{"formula": "La2Rh3Ni", "sg": "R-3m", "xc": "r²SCAN", "volume [Å3/atom]": 18.0}
{"formula": "RbTlC2O6", "sg": "R-3, No. 148", "case": "neutral vacant C site (Va_C), 30-atom supercell, referenced to the pure elements", "xc": "PBEsol", "defect formation enthalpy ΔH_f [eV]": 5.72}
{"formula": "BaAu2GeTe2S2", "sg": "C2, No. 5", "xc": "r²SCAN+rVV10", "hull distance [meV per atom]": 119, "cohesive energy per atom [eV atom⁻¹]": 3.82, "crystal density [g/cc]": 6.58, "formation enthalpy with spin-orbit coupling [eV atom⁻¹]": -0.668}
{"formula": "Na3Os5Pb2", "sg": "P-1, No. 2", "case": "spin-paired calculation", "xc": "r²SCAN", "crystal density [g/cc]": 10.95, "cohesive energy per atom [eV atom⁻¹]": 4.99, "D(E_F) [per eV per atom]": 0.495}
{"formula": "dmitryivanovite (CaAl2O4)", "xc": "r²SCAN", "formation energy per atom [eV atom⁻¹]": -3.32, "experiment": "formation enthalpy -2327 kJ/mol (298 K)"}
{"formula": "BaMg2P2", "sg": "I4/mmm, No. 139", "case": "(101)-oriented surface, top layer P, then Mg, from the bulk band edges", "xc": "r²SCAN", "surface ionization potential (IP) [eV]": 5.02}
{"formula": "Yb(SeO3)F", "sg": "P-1, No. 2", "xc": "r²SCAN", "m_e* [m_0]": 21.00}
{"formula": "Immm Na2PtO2(011)/P6_3mc BeO(10-10) interface", "xc": "r²SCAN+rVV10 with HSE06 band edges", "valence band step from the substrate to the film [eV]": 3.57, "conduction band step from the substrate to the film [eV]": -2.83}
{"formula": "Y2CH2", "sg": "P-3m1, No. 164", "case": "electrons in the conduction band", "xc": "HSE06 with spin–orbit coupling", "900 K Seebeck coefficient when doped to 1e+18 carriers per cubic centimeter [μV K⁻¹]": -37, "900 K Seebeck coefficient when doped to 1e+19 carriers per cubic centimeter [μV K⁻¹]": -40, "900 K Seebeck coefficient when doped to 1e+20 carriers per cubic centimeter [μV K⁻¹]": -67, "900 K Seebeck coefficient when doped to 1e+21 carriers per cubic centimeter [μV K⁻¹]": -100}
{"formula": "Ta2NiAl3", "sg": "P6_3/mmc, No. 194", "case": "P = 20 GPa", "xc": "EAM (force field)", "remark": "doubtful: it relaxed to a cell whose proportions differ from the given one's by over 8%", "volume [Å3/atom]": 14.0}
{"formula": "MnCoSn4", "sg": "I422, No. 97", "case": "(100)-oriented surface, film 12.9 angstroms in thickness", "xc": "PBEsol", "electronic density of states near the Fermi level (within about 0.2 eV) [states/eV per atom]": 0.605, "degree of spin polarisation around E_F [%]": -23.69, "largest local spin magnetic moment μ_spin [μ_B]": 3.171}
{"formula": "HfTe3", "sg": "P2_1/m, No. 11", "xc": "r²SCAN+D3(BJ)", "a [Å]": 5.881, "unit-cell parameter b [Å]": 3.913, "length of lattice vector c [Å]": 10.18, "experiment": "a = 5.88, b = 3.9, c = 10.063 Å (monoclinic ZrSe3-type, 295 K, powder XRD, on the paper's own axes)"}
{"formula": "InGa3P3As", "sg": "Pm, No. 6", "case": "neutral P-on-In antisite (P_In), 32-atom supercell, referenced to the pure elements", "xc": "PBEsol", "defect formation enthalpy ΔH_f [eV]": 1.95}
{"formula": "C7H7NO4S", "sg": "P21/c", "xc": "r²SCAN+rVV10", "volume [Å3/atom]": 9.7}
{"formula": "Zr6In2S", "sg": "Fm-3m, No. 225", "xc": "r²SCAN", "hull distance [meV per atom]": 76, "cohesive energy per atom [eV atom⁻¹]": 5.25, "crystal density [g/cc]": 6.67}
{"formula": "Sn2S3", "sg": "P21/m", "xc": "HSE06", "computed smallest direct gap [eV]": 1.20, "computed energy gap including spin-orbit interaction [eV]": 0.95, "computed lowest direct bandgap including spin-orbit interaction [eV]": 1.20, "experiment": "Sn2S3 (Pnma): band gap 1.1 eV (single crystal, XPS and inverse photoemission)"}
{"formula": "Al3B3N4As2", "sg": "P3m1, No. 156", "case": "biaxially strained by -0.5% in the (0001) plane", "xc": "LDA", "electronic density of states near the Fermi level (within about 0.4 eV) [states/eV per atom]": 0.097}
{"formula": "Zr2HgAl", "sg": "Amm2, No. 38", "xc": "r²SCAN", "volume [Å3/atom]": 20.8}
{"formula": "Y2RuCu", "sg": "P4/mmm, No. 123", "xc": "r²SCAN", "rigidity modulus [GPa]": 38.9, "elastic modulus [GPa]": 102, "Poisson's ratio ν": 0.31, "crystal density [g/cc]": 7.01, "bulk modulus −V(∂P/∂V) [GPa]": 89.7, "universal elastic anisotropy (A_U)": 0.36}
{"formula": "TbCrTeO6", "sg": "P-31c, No. 163", "xc": "r²SCAN+U", "√⟨u_c²⟩ of Tb at 298 K [Å]": 0.060, "root-mean-square displacement of terbium perpendicular to the c axis at 298 K [Å]": 0.071, "√⟨u_c²⟩ of Cr at 298 K [Å]": 0.068, "root-mean-square displacement of chromium perpendicular to the c axis at 298 K [Å]": 0.054, "√⟨u_c²⟩ of Te at 298 K [Å]": 0.059, "root-mean-square displacement of tellurium perpendicular to the c axis at 298 K [Å]": 0.051}
{"formula": "PdGaTeO6", "sg": "C2/c", "xc": "r²SCAN", "local magnetic moment on Pd [μ_B]": 0.63}
{"formula": "Sc4Ni2Ru", "sg": "R-3m, No. 166", "xc": "r²SCAN", "imaginary part of the interband dielectric function at 3 eV": 12, "imaginary part of the interband dielectric function at 5 eV": 9.3}
{"formula": "P-3m1 MgBr2(0001)/Fm-3m CaO(100) interface", "xc": "r²SCAN+rVV10 with HSE06 band edges", "valence band step from the substrate to the film [eV]": -2.97, "conduction band step from the substrate to the film [eV]": -2.82}
{"formula": "Cd2OSe", "sg": "Cmc21", "xc": "r²SCAN", "vibrational free energy F_vib at T = 50 K [meV per atom]": 32, "vibrational free energy F_vib at T = 100 K [meV per atom]": 26, "vibrational free energy F_vib at T = 200 K [meV per atom]": 2, "vibrational free energy F_vib at T = 298 K [meV per atom]": -32, "vibrational free energy F_vib at T = 600 K [meV per atom]": -177, "vibrational free energy F_vib at T = 1000 K [meV per atom]": -430}